trigonal KDyMgCl6 (P-31c, no. 163) / r2SCAN+rVV10 (remark: 4f levels left out) / energy above the convex hull 22 meV/atom / density ρ 2.85 g/cm^3
orthorhombic SrCeO2Br (Cmc2_1, no. 36) / r2SCAN+U / energy above the convex hull 36 meV/atom / density ρ 5.01 g/cm^3
monoclinic RbAuH4 (C2/c, no. 15) / DFT (r2SCAN) / energy above the convex hull 35 meV/atom / atomisation energy per atom 2.42 eV atom⁻¹ / density ρ 4.60 g/cm^3 / formation energy with SOC -0.189 eV atom⁻¹
C10H18P2Sn (C2/c) / r2SCAN+rVV10 / energy above the convex hull 134 meV/atom / atomisation energy per atom 4.24 eV atom⁻¹ / density ρ 1.75 g/cm^3 / formation energy with SOC -0.059 eV atom⁻¹
monoclinic LaBiCl6 (C2/m, no. 12) / r2SCAN+rVV10 / energy above the convex hull 104 meV/atom / atomisation energy per atom 3.78 eV atom⁻¹ / density ρ 3.76 g/cm^3 / formation energy with SOC -1.890 eV atom⁻¹
trigonal KVTeO6 (P-31c, no. 163) / DFT (r2SCAN) / energy above the convex hull 56 meV/atom / atomisation energy per atom 4.57 eV atom⁻¹ / density ρ 3.88 g/cm^3 / formation energy with SOC -1.802 eV atom⁻¹
Na2Pb2O3 (C2/m) / r2SCAN+rVV10 / energy above the convex hull 39 meV/atom / atomisation energy per atom 3.81 eV atom⁻¹ / density ρ 6.90 g/cm^3 / formation energy with SOC -1.325 eV atom⁻¹
C18H14N4 (P-1) / r2SCAN+rVV10 / energy above the convex hull 253 meV/atom / atomisation energy per atom 5.22 eV atom⁻¹ / density ρ 1.39 g/cm^3
tetragonal SrHAt (P4/nmm, no. 129) / r2SCAN+rVV10 / energy above the convex hull 0.0 meV/atom / density ρ 5.95 g/cm^3 / formation energy with SOC -1.172 eV atom⁻¹
Cu4ZrTe4 (I-42m) / r2SCAN+rVV10 / energy above the convex hull 58 meV/atom / atomisation energy per atom 3.97 eV atom⁻¹ / density ρ 6.47 g/cm^3 / formation energy with SOC -0.353 eV atom⁻¹
tetragonal CsSnI3 (P4/mbm, no. 127) / r2SCAN+rVV10 / energy above the convex hull 20 meV/atom / atomisation energy per atom 2.77 eV atom⁻¹ / density ρ 4.58 g/cm^3 / formation energy with SOC -1.034 eV atom⁻¹
orthorhombic WSb2O6 (Aea2, no. 41) / DFT (r2SCAN) / energy above the convex hull 23 meV/atom / atomisation energy per atom 5.15 eV atom⁻¹ / density ρ 6.77 g/cm^3 / formation energy with SOC -1.794 eV atom⁻¹ [expt.: WSb2O6 (tungstibite, P21212): density 6.9 g/cm³ (single crystal)]
orthorhombic LaBi2IO8 (Cmmm, no. 65) / DFT (r2SCAN) / energy above the convex hull 85 meV/atom / atomisation energy per atom 4.12 eV atom⁻¹ / density ρ 7.08 g/cm^3 / formation energy with SOC -1.328 eV atom⁻¹
2H-TaS2 (P6_3/mmc, no. 194) / r2SCAN+rVV10 / energy above the convex hull 0.0 meV/atom / atomisation energy per atom 6.05 eV atom⁻¹ / density ρ 6.96 g/cm^3 / formation energy with SOC -1.210 eV atom⁻¹ [expt.: density 6.86 g/cm³ (hexagonal), formation enthalpy -354 kJ/mol (powder, Kubaschewski's thermochemical tables); TaS2 (phase not stated): cohesive energy 5.87 eV per atom]
trigonal Ba3MgTaNbO9 (P3m1, no. 156) / DFT (r2SCAN) / energy above the convex hull 0.0 meV/atom / atomisation energy per atom 6.45 eV atom⁻¹ / density ρ 6.89 g/cm^3 / formation energy with SOC -3.263 eV atom⁻¹
cubic Mg6Sb2PN (Fm-3m, no. 225) / DFT (r2SCAN) / energy above the convex hull 65 meV/atom / atomisation energy per atom 3.00 eV atom⁻¹ / density ρ 3.73 g/cm^3 / formation energy with SOC -0.648 eV atom⁻¹
perovskite KZnF3 / DFT (r2SCAN) / energy above the convex hull 0.0 meV/atom / atomisation energy per atom 3.83 eV atom⁻¹ / density ρ 4.05 g/cm^3 [expt.: density 4.02 g/cm³ (perovskite)]
RbNa3Tl2I6 (C2/m) / r2SCAN+rVV10 / energy above the convex hull 19 meV/atom / atomisation energy per atom 2.71 eV atom⁻¹ / density ρ 4.80 g/cm^3 / formation energy with SOC -1.206 eV atom⁻¹
monoclinic ThWO4(TeO3) (P2_1/c, no. 14) / DFT (r2SCAN) / energy above the convex hull 0.0 meV/atom / atomisation energy per atom 6.13 eV atom⁻¹ / density ρ 8.01 g/cm^3 / formation energy with SOC -2.515 eV atom⁻¹
monoclinic Ca3V2O8 (C2/m, no. 12) / DFT (r2SCAN) / energy above the convex hull 0.0 meV/atom / atomisation energy per atom 6.02 eV atom⁻¹ / density ρ 3.46 g/cm^3 [expt.: Ca3V2O8 (II, trigonal, R3c): density 3.172 g/cm³]
monoclinic GaGeBr5 (Cc, no. 9) / r2SCAN+rVV10 / energy above the convex hull 49 meV/atom / atomisation energy per atom 2.80 eV atom⁻¹ / density ρ 3.89 g/cm^3
kanonaite (MnAlSiO5) / r2SCAN+U / energy above the convex hull 0.0 meV/atom / density ρ 3.43 g/cm^3
orthorhombic Tb2S3 (Pnma, no. 62) / DFT (r2SCAN) (remark: 4f levels left out) / energy above the convex hull 5 meV/atom / density ρ 6.32 g/cm^3 [expt.: density 6.35 g/cm³ (type A, calculated (X-ray) density)]
triclinic Li2CaNpCl8 (P-1, no. 2) / r2SCAN+U / energy above the convex hull 24 meV/atom / density ρ 2.88 g/cm^3
monoclinic Rb3CeAc2Se6 (C2/m, no. 12) / r2SCAN+rVV10 / energy above the convex hull 3 meV/atom / atomisation energy per atom 4.62 eV atom⁻¹ / density ρ 5.25 g/cm^3 / formation energy with SOC -2.061 eV atom⁻¹
trigonal Cs3AgTe2O8 (P-3m1, no. 164) / DFT (r2SCAN) / energy above the convex hull 53 meV/atom / atomisation energy per atom 3.57 eV atom⁻¹ / density ρ 5.05 g/cm^3 / formation energy with SOC -1.259 eV atom⁻¹
monoclinic GaHfCl5 (C2/c, no. 15) / r2SCAN+rVV10 / energy above the convex hull 98 meV/atom / atomisation energy per atom 4.05 eV atom⁻¹ / density ρ 3.56 g/cm^3 / formation energy with SOC -1.719 eV atom⁻¹
Rb2Zr(AsO4)2 (P-3) / DFT (r2SCAN) / energy above the convex hull 0.0 meV/atom / atomisation energy per atom 4.92 eV atom⁻¹ / density ρ 3.74 g/cm^3
CrAsS3 (Pnma) / r2SCAN+rVV10 / energy above the convex hull 2 meV/atom / atomisation energy per atom 3.82 eV atom⁻¹ / density ρ 3.81 g/cm^3
Cs2NaZrI6 (C2/m) / r2SCAN+rVV10 / energy above the convex hull 48 meV/atom / atomisation energy per atom 3.17 eV atom⁻¹ / density ρ 4.46 g/cm^3 / formation energy with SOC -1.415 eV atom⁻¹
VBr2Cl (Cmcm) / r2SCAN+U+rVV10 / energy above the convex hull 39 meV/atom / density ρ 3.80 g/cm^3
orthorhombic FeWO4 (Cmmm, no. 65) / r2SCAN+U / energy above the convex hull 79 meV/atom / density ρ 7.67 g/cm^3 [expt.: FeWO4 (ferberite, P2/c): density 7.549 g/cm³ (X-ray)]